{"formula": "KYb3F10 (Fm-3m, 112 atoms per cell, diffraction)", "source": "lab-measured", "cell volume [Å³]": 1494}
{"formula": "C3H8O4N10 (P-1, Z = 2, 163 K, diffraction)", "source": "lab-measured", "cell volume [Å³]": 497.9}
{"formula": "RhCr3 (A15, Pm-3n, 8 atoms per cell, annealed at 1200 C)", "source": "lab-measured", "cell volume [Å³]": 100.9}
{"formula": "C5H8O3N4 (P21, Z = 2, 295 K, diffraction)", "source": "lab-measured", "cell volume [Å³]": 385.2}
{"formula": "Fe3O3(PO4) (grattarolaite, R3m, hexagonal axes, 33 atoms per cell)", "source": "lab-measured", "cell volume [Å³]": 379.4}
{"formula": "Li6PS5Cl (cubic, F-43m, Z = 4)", "source": "lab-measured", "cell volume [Å³]": 952.7}
{"formula": "Tl2Mn2O7 (Fd-3m, Z = 8)", "source": "lab-measured", "cell volume [Å³]": 967.4}
{"formula": "TaO2 (I41/a, Z = 32, diffraction)", "source": "lab-measured", "cell volume [Å³]": 1086}
{"formula": "NaBO2 (R-3c, hexagonal axes, Z = 18)", "source": "lab-measured", "cell volume [Å³]": 796.2}
{"formula": "Cs2LiAl3F12 (R-3m, hexagonal axes, Z = 3, diffraction)", "source": "lab-measured", "cell volume [Å³]": 740.3}
{"formula": "NbC (B1 (NaCl), Fm-3m, Z = 4, MC_x)", "source": "lab-measured", "cell volume [Å³]": 89.25}
{"formula": "C6H9N3O2 (P212121, Z = 4, single crystal, 5 K, single-crystal X-ray diffraction)", "source": "lab-measured", "cell volume [Å³]": 698}
{"formula": "Au4V (Ni4Mo type, I4/m, Z = 2)", "source": "lab-measured", "cell volume [Å³]": 163}
{"formula": "Co2B4Mo (Immm, 14 atoms per cell, diffraction)", "source": "lab-measured", "cell volume [Å³]": 116.8}
{"formula": "Zr3Fe (Cmcm, Z = 4, diffraction)", "source": "lab-measured", "cell volume [Å³]": 321.4}
{"formula": "BaNa2V2FeO8 (P-3m1, 14 atoms per cell, 293 K, diffraction)", "source": "lab-measured", "cell volume [Å³]": 191.1}
{"formula": "InN (3C, F-43m, 8 atoms per cell, 298 K)", "source": "lab-measured", "cell volume [Å³]": 123.5}
{"formula": "BiSe (P-3m1, 12 atoms per cell)", "source": "lab-measured", "cell volume [Å³]": 340.7}
{"formula": "Ni5P4 (Ni5P4 type, P63mc, Z = 4, annealed at 810 C, with NiP2, XRD)", "source": "lab-measured", "cell volume [Å³]": 438.9}
{"formula": "V (cI2, Im-3m, 2 atoms per cell)", "source": "lab-measured", "cell volume [Å³]": 27.76}
{"formula": "DyAgGe (P-62m, Z = 3, diffraction)", "source": "lab-measured", "cell volume [Å³]": 183.5}
{"formula": "NaV2O5 (Pmmn, 16 atoms per cell, diffraction)", "source": "lab-measured", "cell volume [Å³]": 194}
{"formula": "EuPt2 (Fd-3m, 24 atoms per cell, powder X-ray diffraction)", "source": "lab-measured", "cell volume [Å³]": 462.1}
{"formula": "ThBC (P4122, Z = 8)", "source": "lab-measured", "cell volume [Å³]": 357.3}